Computed values

- (0001)-oriented trigonal Y2AlF9 surface (space group #164), terminated by a half-occupied layer of F, with Y beneath, from the bulk band edges: DFT-r2SCAN conduction band minimum below the vacuum level 2.84 eV
- Si3C2Sn (space group P3m1), at 8 GPa: DFT-PBEsol calculated bandgap energy 0.00 eV
- orthorhombic Ba2YInO5 (space group #36): DFT-r2SCAN electron effective mass m* 0.43 m_e
- Ti5Cu2Ga5 (space group C2/m): DFT-r2SCAN intraband plasma frequency 1.77 eV, √⟨v_F²⟩ 1.86 ×10⁵ m/s, figure of merit ρ_0λ 31.7 ×10⁻¹⁶ Ω m², plasma frequency along the direction where it is lowest 1.40 eV, max. plasma freq. 2.28 eV, figure of merit ρλ along the optimal transport axis 20.4 ×10⁻¹⁶ Ω m²
- I4/mmm SrO2(001) on R-3m BaNiF6(10-10): r2SCAN+rVV10 with HSE06 band edges VBO (SrO2 − BaNiF6) 2.48 eV, CBO (SrO2 − BaNiF6) 3.21 eV
- tetragonal FeCu3Al4 (space group #123): DFT-r2SCAN average volume of iron atoms by Bader partitioning 19.3 Å3, average volume of copper atoms by Bader partitioning 17.5 Å3, average volume of aluminum atoms by Bader partitioning 7.2 Å3
- orthorhombic ordered Si1.5Ge0.5C (space group #36): DFT-HSE06 calculated lowest direct bandgap 2.155 eV, hole effective mass (harmonic mean over directions) 0.564 m_e
- monoclinic Ta4MoS10 (space group #8): r2SCAN+rVV10 density of states at the Fermi energy including spin-orbit interaction 0.27 per eV per atom
- Mg2CdS3 (space group P3m1): a hybrid's calculation of manganese's light (HSE06 ΔSCF on r2SCAN+U's structure, scaled to measurement) E_em(Mn²⁺) 1.89 eV
- tetragonal YNbO4 (space group I41/a), +1.6% biaxial strain in the (001) plane: r2SCAN-L strain energy E_s 5.718 meV atom⁻¹, mean in-plane stress (negative in compression) 4.946 GPa
- Sr2Au4In3 (space group Cmce): DFT-r2SCAN calculated E_g (with SOC) 0.00 eV
- tetragonal Ba2CrZrO6 (space group #139): r2SCAN+U largest sphere-integrated spin magnetisation 1.70 μ_B